RbNa2 (No. 74) | r2SCAN meta-GGA | ΔHf: 0.03 eV/atom
Pb6Cu2Sn2Se9 (C2/m) | r2SCAN meta-GGA | V/N: 27.3 Å³/atom
CdZnB2O5 (No. 7) | r2SCAN meta-GGA | magnetic moment per atom: 0.00 μB/atom
rhombohedral sodium azide | DFT (PBEsol) | lowest ω_opt(Γ) (< 0 if imaginary): 126.8 cm^-1 | mean electronic dielectric constant ε∞: 2.347 | polarization-averaged long-wavelength refractive index: 1.532 | birefringence (ne − no): 0.429 [measured: electronic permittivity = 2.2, refractive index = 1.38 (in the basal plane), size of the birefringence = 0.36 (at 589 nm)]
CaTaN2 (R-3m) | r2SCAN meta-GGA | ρph(300 K) along the most conductive axis: 53.61 uOhm cm | ratio of the resistivity along the least conductive direction to that along the most conductive: 1.84 | phonon-limited resistivity at 77 K from the Ziman formula (r2SCAN): 10.62 uOhm cm | temperature coefficient of the phonon-limited resistivity at room temperature in r2SCAN: 0.388 % per K | r2SCAN Drude scattering time τ at room temperature: 2.7 fs | r2SCAN plasma frequency: 5.35 eV
YRh3C (No. 221) | r2SCAN meta-GGA | planar-surface αs: 47 % | plasmonic quality factor −ε1/ε2 at 633 nm: 0.00 | optical reflectivity at a wavelength of 633 nm: 51 % | visible light transmission (VLT) at 10 nm film thickness: 15 % | reflectance contrast between polarisations at 633 nm: 0 points | ratio of the second-largest to the largest principal plasma energy: 1
LiZnGe (No. 186) | PBE+D3(BJ) | V/N: 15.7 Å³/atom [measured: LiZnGe (P-6m2): volume = 16.49 Å³/atom (diffraction)]
TlOCl (Pmmn) | r²SCAN+rVV10 | density: 6.78 g cm⁻³ | energy relative to the most stable decomposition products: -1 meV atom⁻¹ | crystal binding energy relative to isolated atoms: 3.06 eV/atom
zinc blende aluminium arsenide (No. 216), +4.5% uniaxial strain along [001] | DFT (PBEsol) (remark: without LO-TO splitting) | highest optical phonon frequency at Γ: 350 cm^-1 [measured: unstrained AlAs (zinc blende, F-43m): highest zone-centre phonon = 363 cm⁻¹ (Raman)]
KLiP2O6 (Fdd2) | a learned potential, on a structure that the potential relaxed and DFT didn't | MLIP-relaxed volume (no DFT relaxation): 14.11 Å³/atom | E_f (MLIP energy and geometry, not DFT-relaxed): -2.470 eV/atom | ML-potential decomposition energy (negative if stable, structure relaxed by the potential and not by DFT): 120 meV atom⁻¹ [measured: KLiP2O6 (P21/c): volume = 13.83 Å³/atom (diffraction)]
Td-tungsten(IV) telluride, freestanding sheet, 2 layers | PBE+D3(BJ) | cleavage energy: 0.59 J m-2
CsPd3PbTe2 (R-3m) | r2SCAN meta-GGA | computed band gap: 0.00 eV
Sr2NiRhO6 (No. 12) | r²SCAN+U | ΔHf: -1.84 eV/atom
TaWTe2 (No. 174) | r2SCAN meta-GGA | energy width of the hyperbolic regime: 0.00 eV | C*ab: 2 | L*: 65 | a* value: 0.00 | b*: -2 | lowest plasma energy Ep over electric-field directions: 0.83 eV
Ni3Cu3Al2 (No. 115), -0.5% biaxial strain in the (110) plane | EAM (force field) | strain energy per atom: 0.231 meV atom⁻¹ | half-trace of the in-plane stress tensor (compression negative): -0.588 GPa
Ti2AsPCl2 (No. 6), freestanding sheet, 2 layers | PET-MAD-S 1.6+D3(BJ) (machine-learned potential) | cleavage energy: 0.48 J m-2